Within DFT (r2SCAN), ZrRhP (space group Pnma) is found to have an atomic volume of 15 Å³ per atom.
Within DFT (PBE), monoclinic Mn₆Cs₃Te₈ (space group C2) is found to have an atomic volume of 36 Å³ per atom.
tetragonal SrCsCl₃ (space group P4/mbm) was studied in r²SCAN+rVV10, where its atomic volume equals 35 Å³ per atom.
Within DFT-LDA, rhombohedral AlInPSb (space group R3m) is found to have an atomic volume of 26 Å³ per atom.
Within HSE06+D3, orthorhombic InTlI₂ (space group Amm2) is found to have an atomic volume of 36 Å³ per atom.
Within PET-OMAD-S (machine-learned potential), rhombohedral AlBNAs (space group R3m) is found to have an atomic volume of 12 Å³ per atom.
When unstrained Li2CaGeO4 (I-42m) is measured, the volume is 10.89 Å³/atom (diffraction). Within PET-OMat-S (machine-learned potential), Li2CaGeO4 (space group I-42m) (+1.5% biaxial strain in the (001) plane) is found to have an atomic volume of 11 Å³ per atom.
Experimentally, LuH2 (Fm-3m) has a volume of 10.62 Å³/atom (diffraction). Within DFT (PBEsol), fluorite-type LuH₂ (space group Fm3̄m) is found to have an atomic volume of 10 Å³ per atom.
In the lab, CaS (Fm-3m) shows a volume of 23.03 Å³/atom (diffraction). B1 CaS was studied in DFT (PBEsol), where its atomic volume equals 22 Å³ per atom.
NaSnSi (space group P4/nmm) was studied in PET-MAD-S 1.6 (machine-learned potential), where its atomic volume equals 26 Å³ per atom.
Within DFT (r2SCAN), PdAuSb2 (space group P-3m1) is found to have an atomic volume of 22 Å³ per atom.
tetragonal IrLi₄O₄ (space group I4/m) was studied in DFT (r2SCAN), where its atomic volume equals 10 Å³ per atom.